First-principles data

With r²SCAN, we obtain for Mg2NaKAs2 (space group P4mm) a volume of 25.0 Å³/atom. With PET-OMAD-S (machine-learned potential), we obtain for CSi11 (space group Pmm2) a volume of 18.1 Å³/atom. With r²SCAN, we obtain for CsOsWO6 (space group Imma) a volume of 15.0 Å³/atom. Calculations on In2AgZr (space group P4/mmm) with r²SCAN yield a volume of 20.8 Å³/atom. With r2SCAN+rVV10, we obtain for cesium uranyl bromide (space group P21/c) a volume of 32.8 Å³/atom. Measurements on it find a volume of 33.03 Å³/atom (100 K, diffraction). Calculations on silicon dioxide (space group I-42d) with rigid-ion Morse (force field) (remark: doubtful) yield a volume of 17.0 Å³/atom. In the lab, SiO2 (P3221) shows a volume of 12.58 Å³/atom (298 K, diffraction). With r²SCAN, we obtain for RhCaSr3 (space group Ima2) a volume of 40.1 Å³/atom. Calculations on Ir2La3Si4 (space group C2/m) with r²SCAN yield a volume of 22.0 Å³/atom.